Crystal; Space group; System; Functional; Remark; Result; measured
KLi2VO4; I-42m; -; HSE06; -; "calculated smallest direct gap 5.51 eV; calculated band gap with SOC 5.49 eV"; -
RbNb₂PS₁₀; Pc; -; r2SCAN with spin–orbit coupling; -; "hole-band spin splitting 4 meV; conduction-electron spin splitting 11 meV"; -
Ta₅Nb₅Mo₂; C2/m; -; r2SCAN; -; "unscreened free-carrier plasma energy ħω_p 6.22 eV; lowest bare plasma energy over all polarisations 6.15 eV; lowest bulk plasmon energy 14.09 eV; −ε_1/ε_2 at 633 nm 0.14; solar-weighted absorptance of an optically thick sample 32 %; light transmittance τ_v of a 10 nm layer 24 %"; -
Tl₂SmHoS₄; P2/m; -; HSE06; 4f levels left out; calculated bandgap 2.05 eV; -
Cd₃MgS₂Te₂; R3m; -; r2SCAN; -; E_f -0.80 eV per atom; -
CsRb₂KCl₄; P2/m; -; r2SCAN+rVV10; -; "effective electron mass at 8° to the ab-plane normal 0.45 m0; m_e* perpendicular to that axis 0.44 m0"; -
Mg₁₅Ag; P6̄m2; -; r2SCAN; metallic, and in good metals electrons carry most of the heat; "K/μ 1.74; longitudinal sound velocity v_L 5.76 km s⁻¹; transverse speed of sound 3.29 km s⁻¹; Debye-averaged speed of sound 3.65 km s⁻¹; Debye temperature T_D 389 K; minimum lattice thermal conductivity κ_min 0.88 W/(m K)"; -
Ag₄GaAl₈; Pm; -; r2SCAN; metallic, and in good metals electrons carry most of the heat; "longitudinal sound velocity v_L 4.55 km s⁻¹; transverse speed of sound 2.02 km s⁻¹; Debye-averaged speed of sound 2.28 km s⁻¹; Debye temperature T_D 264 K; minimum lattice thermal conductivity κ_min 0.72 W/(m K)"; -
Rb2Cd3ZnF12; R-3m; -; r2SCAN; -; DOS(E_F) 0.24 per eV per atom; -
Ba₂BiTaO₆; C2/m; -; DD-RSH-CAM; -; calculated direct band gap 4.288 eV; Ba2BiTaO6 (R-3): band gap 3.2 eV (film, 40 nm, optical absorption)
strontium gallium tantalate (Sr₂GaTaO₆); C2/m; at 600 kelvin; r2SCAN; -; "100 × F_cubic/F_harmonic at classical thermal displacements 19; four-phonon share of heat-carrying phonon scattering in per cent 24; percent of lattice heat conduction due to interband phonon tunneling 31"; -
silver indium disulfide (AgInS₂); R3̄m; H interstitial, Δμ at the growth limit of lowest defect ΔH_f; r2SCAN with HSE06 band edges; -; ΔH_f (E_F = E_VBM + E_g/2) 1.07 eV; -
Sr₃Ag₂Bi₄; C2/m; -; r2SCAN+rVV10; -; compression modulus 42 GPa; -
Ag2CdSiSe3S; Cm; Cd vacancy, in the growth that favours it most; r2SCAN+rVV10 with HSE06 band edges; further charges may be stable; "charge-state 0 formation energy (E_F at the VB maximum) 1.46 eV; charge-state -2 formation energy (E_F at the VB maximum) 2.08 eV"; -
gamma-manganese(III) oxide hydroxide; -; at 600 kelvin; r2SCAN+U; -; "phonon thermal conductivity 8.5 W/(m K); κ_L (isotopically pure) 8.5 W/(m K); lattice thermal conductivity at a grain size of 100 nm 6.6 W/(m K); thermal diffusivity due to phonons 2.2 mm²/s; isochoric heat capacity per unit volume 3.86 MJ/(m³ K); heat-capacity-weighted mean anharmonic linewidth relative to frequency (%) 3.4"; -
SrTeO3; P21/c; electrons; r2SCAN with spin–orbit coupling; -; "thermoelectric power (TEP) at 900 K with doping of 1e+18 per cubic centimetre -696 μV K⁻¹; thermoelectric power (TEP) at 900 K with doping of 1e+19 per cubic centimetre -498 μV K⁻¹; thermoelectric power (TEP) at 900 K with doping of 1e+20 per cubic centimetre -301 μV K⁻¹; thermoelectric power (TEP) at 900 K with doping of 1e+21 per cubic centimetre -122 μV K⁻¹"; -